Computed values

compound	symmetry	case	theory	V/N [Å3/atom]	observed
rutile ZnF₂	P4₂/mnm	-	PET-OMAD-S (machine-learned potential)	12	volume = 11.56 Å³/atom (293 K, diffraction)
hcp Cd	-	-1.5% biaxial strain in the (10-10) plane	PBE	22	unstrained Cd (P63/mmc): volume = 21.59 Å³/atom (diffraction)
hcp Y	P63/mmc	at 2 GPa	PBEsol	30	Y (P63/mmc) at ambient pressure: volume = 33.18 Å³/atom (diffraction)
Cs₂AgSbCl₆ double perovskite	Fm-3m	-	r2SCAN	31	volume = 30.32 Å³/atom (213 K, diffraction)
V₃MnB₂	Amm2	-	r2SCAN	10	-
LuNi₄Sn	F-43m	+1.5% biaxial strain in the (001) plane	CHGNet 0.3.0 (machine-learned potential)	14	unstrained LuNi4Sn (F-43m): volume = 14.18 Å³/atom (diffraction)
AlB2-type ScB2	P6/mmm	+0.8% biaxial strain in the (10-10) plane	PBE	10	unstrained ScB2 (P6/mmm): volume = 10.08 Å³/atom (diffraction)
CuMg2I2Br3	P21/m	-	r²SCAN+rVV10	29	-